Computed values

1. CsTiSeS2 (P-1): r²SCAN+rVV10 electron occupation of the 5p subshell per cesium atom 6.0, band center ε_5p − E_VBM of occupied Cs states -7.84 eV, electron occupation of the 3d subshell per titanium atom 2.6, electron occupation of the 4p subshell per selenium atom 4.5, band center ε_4p − E_VBM of occupied Se states -1.97 eV, electron occupation of the 3p subshell per sulfur atom 4.7
2. Mg6Si2N (Fm-3m): r2SCAN Tc using a Morel–Anderson pseudopotential μ* of 0.10 1.9 K, Tc using a Morel–Anderson pseudopotential μ* of 0.16 0.41 K
3. amorphous Ge7Se68S25: r²SCAN+rVV10 (remark: a learned potential made the glass; its conductivities tend to be high) Cahill minimum lattice thermal conductivity at 300 K 0.24 W/m-K, Cahill-Pohl minimum thermal conductivity at high temperature 0.24 W/m-K, longitudinal elastic wave speed 2.05 km s⁻¹, transverse sound speed cT 1.08 km s⁻¹
4. W-Mo-Ni compound W3Mo3Ni2 (P4mm, #99): PBEsol mean atomic volume 14.2 Å³ per atom
5. TlBiCdCl6 (thallium bismuth cadmium chloride) (P-31c, #163): r²SCAN+rVV10 electron occupation of the 4d subshell per cadmium atom 10, band center ε_4d − E_VBM of occupied Cd states -7.15 eV, electron occupation of the 3p subshell per chlorine atom 5.5, band center ε_3p − E_VBM of occupied Cl states -2.06 eV
6. GeRuTe (P21/c, #14): r²SCAN shifted to the HSE06 gap calculated absorption onset relative to the band gap 0.41 eV, E_onset (direct absorption, α = 10/μm) 1.47 eV, optical absorption coefficient for vertical transitions at a wavelength of 589 nm 26 per μm, theoretical maximum power conversion efficiency of a 0.5 μm thick solar cell from direct absorption 18.4 %
7. ScHf3Ni2 (Fd-3m): r2SCAN shear modulus μ 41.6 GPa, modulus of elasticity in tension 111 GPa
8. K3AuGe4 (Pmmn), (110) surface: r2SCAN (remark: may be polar) γ_surf 0.33 J m⁻²
9. phosphorene on GeSe: r²SCAN+rVV10 interlayer binding energy per unit area 20.7 meV Å⁻², interlayer separation 3.34 Å, potential step due to the interface dipole 0.0411 eV
10. BaGa12O19 (P63mc), at 300 K: r2SCAN 100 × F_cubic/F_harmonic at classical thermal displacements 15, 4ph percentage of the scattering rate of heat-carrying modes 5, coherences' conductivity κC as a percentage of total lattice thermal conductivity 19
11. Tl2CdSnTe4 (thallium cadmium tin telluride) (I-42m, #121): r²SCAN+rVV10 mean atomic volume 32.7 Å³ per atom; vs experiment: volume = 32.02 Å³/atom (175 K, diffraction)
12. Fe8CO10F8 (P4/m, #83): a learned potential, on a structure that the potential relaxed and DFT didn't volume after relaxation with a machine-learning interatomic potential instead of DFT 11.76 Å³ per atom, MLIP formation energy (MLIP-relaxed structure, no DFT relaxation) -2.025 eV per atom, energy relative to competing phases from a machine-learning potential, on a geometry optimized with the potential but not with DFT 38 meV/atom
13. SrZnB2O5 (C2): r2SCAN shear modulus μ 31.0 GPa, modulus of elasticity in tension 80.8 GPa, negative ratio of transverse to axial strain 0.30, mass per unit volume 3.97 g/cm^3, bulk modulus under hydrostatic loading 63.3 GPa, universal anisotropy 2.7
14. Sr3Ga2O6 (strontium gallium oxide) (I4/mmm, #139): r2SCAN mass per unit volume 5.53 g/cm^3, energy relative to competing phases 16 meV/atom, cohesive energy 5.20 eV per atom
15. LiAs3O8 (C2/m, #12), (001) biaxial strain, ε = +3%: DD-r²SCANH calculated VBM–CBM gap 3.86 eV
16. ScCo4Sb2 (scandium cobalt antimonide) (P42/mnm, #136): r2SCAN mean atomic volume 15.7 Å³ per atom
17. NaLiCuF6 (sodium lithium copper fluoride) (P312, #149), (11-20) face, 7.5 Å slab: PBEsol+DMFT largest persistent d-electron local moment in the paramagnet 1.680 μ_B, instantaneous d-shell moment (maximum over sites) 1.763 μ_B
18. TiSi2O6 (C2/c): r2SCAN ω_max 1197 cm⁻¹, maximum longitudinal phonon frequency at the Gamma point 1197 cm⁻¹, first moment of the normalized phonon density of states 515 cm⁻¹, first-moment Debye temperature 989 K, width of the largest phonon bandgap 0 cm⁻¹, zero-point energy 95.8 meV/atom
19. HfZrMoS6 (P-31m): vdW-DF-cx (remark: doubtful: it includes the strain energy of another functional's geometry) relative energy E_rel (reference: P312 ordering) -14.93 meV/atom
20. RhGeSbO6 (P-31c): r2SCAN frequency of the highest polar LO mode 730 cm⁻¹
21. Be2CuAlS4 (beryllium copper aluminum sulfide) (I-42m, #121): PBEsol+D3 (remark: doubtful) harmonic mean of the directional hole effective masses 1.107 mₑ
22. K2TlLaO4 (potassium thallium lanthanum oxide) (P2/m, #10): r²SCAN shifted to the HSE06 gap calculated absorption onset relative to the band gap 0.35 eV, E_onset (direct absorption, α = 10/μm) 3.67 eV, optical absorption coefficient for vertical transitions at a wavelength of 589 nm 0.00 per μm, theoretical maximum power conversion efficiency of a 0.5 μm thick solar cell from direct absorption 7.8 %
23. BaMg2Ti2O7 (barium magnesium titanium oxide) (Imm2, #44), (010) face, top layer TiO2, then O, from the bulk band edges: HSE06 E_vac − E_VBM 6.51 eV
24. TiV2Mo3B4 (Amm2): r2SCAN shear modulus μ 208 GPa, modulus of elasticity in tension 502 GPa, negative ratio of transverse to axial strain 0.21, mass per unit volume 7.41 g/cm^3, bulk modulus under hydrostatic loading 285 GPa, universal anisotropy 0.04